* SrCuO2 (Cmmm): PBEsol+DMFT linear specific heat coefficient γ 2.772 mJ/(mol K²)
* cubic CoSSe (001) surface (P2_13), 8.3 Å film: PBEsol+DMFT linear specific heat coefficient γ 12.339 mJ/(mol K²)
* FeRhS4 (P21/c), (010) surface, 11.0 Å film: PBEsol+DMFT linear specific heat coefficient γ 19.446 mJ/(mol K²)
* cubic AgTi (Pm-3m): PBEsol+DMFT linear specific heat coefficient γ 19.428 mJ/(mol K²)
* ScNi2B2C (I4/mmm): PBEsol+DMFT linear specific heat coefficient γ 9.564 mJ/(mol K²)
* L12 Ni3V: PBEsol+DMFT linear specific heat coefficient γ 47.48 mJ/(mol K²)
* tetragonal AgAuBa4N2Rh2 (I4/mmm): PBEsol+DMFT linear specific heat coefficient γ 8.25 mJ/(mol K²)
* cubic CrIr3 (Pm-3m): PBEsol+DMFT linear specific heat coefficient γ 17.832 mJ/(mol K²)
* orthorhombic Co5RhRu3 (Fmm2): PBEsol+DMFT linear specific heat coefficient γ 58.509 mJ/(mol K²)
* CoPd2Al3 (P4/mmm), (110) surface, 8.2 Å film: PBEsol+DMFT linear specific heat coefficient γ 10.104 mJ/(mol K²)
* hexagonal NV3 (P6_322): PBEsol+DMFT linear specific heat coefficient γ 18.128 mJ/(mol K²)
* layered perovskite Sr2MoO4 (I4/mmm), +1% uniaxial strain along [001]: PBEsol+DMFT linear specific heat coefficient γ 11.046 mJ/(mol K²); vs measured: Sr2MoO4 (I4/mmm): Sommerfeld coefficient 11.97 mJ/(mol K²) (below 10 K, by heat-pulse calorimetry, on a polycrystal)
* orthorhombic GeIrMoSi (Cmmm): PBEsol+DMFT linear specific heat coefficient γ 5.556 mJ/(mol K²)
* monoclinic Se2SnTe2Ti (P2/m): PBEsol+DMFT linear specific heat coefficient γ 4.614 mJ/(mol K²)
* hexagonal InNiPtY (P6_3mc): PBEsol+DMFT linear specific heat coefficient γ 7.468 mJ/(mol K²)
* tetragonal AgCo2Sc (P4/mmm): PBEsol+DMFT linear specific heat coefficient γ 46.72 mJ/(mol K²)
* rhombohedral Fe7Mo6 (R-3m): PBEsol+DMFT linear specific heat coefficient γ 87.46 mJ/(mol K²)
* Ti3PtS3Se5 (P3m1): PBEsol+DMFT linear specific heat coefficient γ 3.46 mJ/(mol K²)
* monoclinic CoMg4 (001) surface (C2/c), 3.9 Å film: PBEsol+DMFT linear specific heat coefficient γ 12.375 mJ/(mol K²)
* rhombohedral MoN7Ti5Zr (R3m): PBEsol+DMFT linear specific heat coefficient γ 18.05 mJ/(mol K²)
* rhombohedral CCuN2 (R-3m): PBEsol+DMFT linear specific heat coefficient γ 4.148 mJ/(mol K²)
* orthorhombic CoCu3Ni3 (Imm2): PBEsol+DMFT linear specific heat coefficient γ 95.48 mJ/(mol K²)
* rhombohedral GaMn4V3 (R-3m), on the lattice of V3Mn4Si: PBEsol+DMFT linear specific heat coefficient γ 27.904 mJ/(mol K²)
* cubic PV3 (Pm-3n): PBEsol+DMFT linear specific heat coefficient γ 4.836 mJ/(mol K²)